Q: What does r2SCAN give for L12 Fe$_{3}$Ga?
A: The unscreened intraband plasma energy is 3.69 eV, the lowest bulk plasmon energy is 18.24 eV, the negative of the ratio of the real to the imaginary part of the permittivity at 633 nm is 0.64, the solar absorptance at zero transmittance is 35 %, the visible light transmittance of a 10 nm film is 20 % and the mean ε2 over 800–2500 nm (interband only, no Drude term) is 48.

Task: estimate the SCAN result for tantalum tetrachloride [C2/m].
Answer: volume 25.4 A^3/atom
Measurements on it find a volume of 24.57 Å³/atom (diffraction).

Task: estimate the r²SCAN+rVV10 result for SrCu [R-3m].
Answer: volume 30.6 A^3/atom

Q: What does HSE06+BSE give for Zr$_{3}$TiO$_{8}$ [P-43m] ((001) in-plane biaxial strain of -0.8%)?
A: The lowest direct exciton binding energy is 0.590 eV, the optical gap (lowest bright exciton) is 4.633 eV and the n$_{BSE}$(589 nm) is 2.358.

Q: What does r²SCAN with HSE06 band edges give for a VPd$_{3}$ contact to β-Ga$_{2}$O$_{3}$(001) (remark: this method failed its lab check)?
A: The barrier height Φ$_{Bn}$ is 0.56 eV and the barrier height Φ$_{Bp}$ is 3.62 eV.

Task: estimate the r²SCAN with spin–orbit coupling result for PtGeTe [P213].
Answer: r2SCAN band gap with spin-orbit coupling 0.38 eV

Task: estimate the r²SCAN+U result for W$_{5}$O$_{12}$ [P2$_{1}$3].
Answer: volume 19.4 A^3/atom

Task: estimate the r2SCAN result for recoil-free γ-ray resonance absorption by iridium-193 in Y$_{2}$NiIr$_{4}$Si$_{3}$ [P-4m2].
Answer: average isomer shift relative to Ir metal 0.73 mm/s

Q: What does r²SCAN with spin–orbit coupling give for C$_{24}$H$_{23}$NO$_{5}$S [P1]?
A: The SOC-induced valence-band spin splitting is 0.00 meV and the conduction-electron spin splitting is 0.00 meV.

Q: What does r2SCAN give for La$_{2}$Rh$_{3}$Cu [R-3m]?
A: The mean ε2 over 800–2500 nm (interband only, no Drude term) is 38.

Q: What does r2SCAN give for HfCu$_{2}$Al [P6$_{3}$/mmc]?
A: The volume is 15.0 A^3/atom.

Task: estimate the HSE06 result for Pt$_{4}$Pd$_{4}$Ga [I4/mmm].
Answer: density of states within about 0.2 eV of the Fermi energy 0.671 states/eV per atom

Q: What does r2SCAN give for In$_{3}$Al$_{2}$Sb$_{3}$As$_{2}$ [R3m] (remark: without LO-TO splitting)?
A: The ω$_{max}$(Γ) is 347 cm-1.

Task: estimate the Boltzmann equation in r²SCAN+rVV10 result for Cd$_{4}$Te$_{3}$Se [Pmm2].
Answer: relative coherence contribution to the lattice thermal conductivity at 300 K (BTE, r2SCAN) 2.97 %, ratio of the largest to the smallest principal lattice thermal conductivity at 300 K in r2SCAN with van der Waals interactions 1.1, smallest principal value of the lattice thermal conductivity tensor at 300 K from r²SCAN with van der Waals interactions 3.54 W m-1 K-1, mean relative phonon linewidth at 300 K (dispersion-corrected r2SCAN) 3.1 % and orientation-averaged phonon thermal conductivity at 300 K from r²SCAN Boltzmann transport calculations 3.74 W m-1 K-1

Q: What does HSEsol give for a thin film exposing the (10-10) face of Hf$_{6}$ZnSn$_{2}$ (film thickness ~13 Å, plane indexed on the ordered lattice)?
A: The calculated energy gap is 0.00 eV.

Task: estimate the r²SCAN+U+rVV10 result for (H$_{3}$O)Mn(HSO$_{4}$)(O$_{2}$)(SO$_{4}$)·4H$_{2}$O [P-1].
Answer: volume 9.3 A^3/atom

Task: estimate the r²SCAN with HSE06 band edges result for the ErH2/β-Ga2O3 (100) interface (remark: this method failed its lab check; 4f levels left out).
Answer: barrier height Φ$_{Bn}$ 0.02 eV and barrier height Φ$_{Bp}$ 4.17 eV

Q: What does r2SCAN give for pyrite-type GeN2 [Pa-3] (+1% biaxial strain in the (001) plane)?
A: The volume is 8.7 A^3/atom.

Q: What does r2SCAN give for Ba$_{2}$AgSbO$_{6}$ [I4/m]?
A: The low-frequency dielectric constant is 19.4.

Q: What does r²SCAN+rVV10 give for the (101) surface plane of cesium hydrosulfide [I4/m] (terminated by H over CsS$_{2}$H, from the bulk band edges)?
A: The E$_{vac}$ − E$_{VBM}$ is 4.75 eV.

Q: What does r²SCAN+rVV10 with HSE06 band edges give for interstitial As in CsAsSe2 [Pbca] (remark: further charges may be stable; From another starting structure this defect rearranged the whole cell, so a lower form exists, its energies are upper limits, and its levels may be wrong)?
A: The (1+/1-) defect level above the top of the valence band is 0.81 eV and the (1+/1-) defect level below the bottom of the conduction band is 1.19 eV.

Task: estimate the r2SCAN result for PdAg$_{2}$F$_{5}$ [C2/m].
Answer: density of states within about 0.2 eV of the Fermi energy 0.096 states/eV per atom

Task: estimate the r2SCAN result for Pt2Zn [P2/m].
Answer: ΔH$_{f}$ -0.43 eV atom⁻¹

Task: estimate the r2SCAN result for YCoRh$_{2}$C [P4/mmm].
Answer: unscreened plasma frequency 1.66 eV, RMS Fermi velocity 2.08 ×10⁵ m/s, ρ·λ 41.2 ×10⁻¹⁶ Ω m², min. plasma freq. 1.54 eV, plasma frequency along the direction where it is highest 1.72 eV and ρ × λ (best axis) 39.0 ×10⁻¹⁶ Ω m²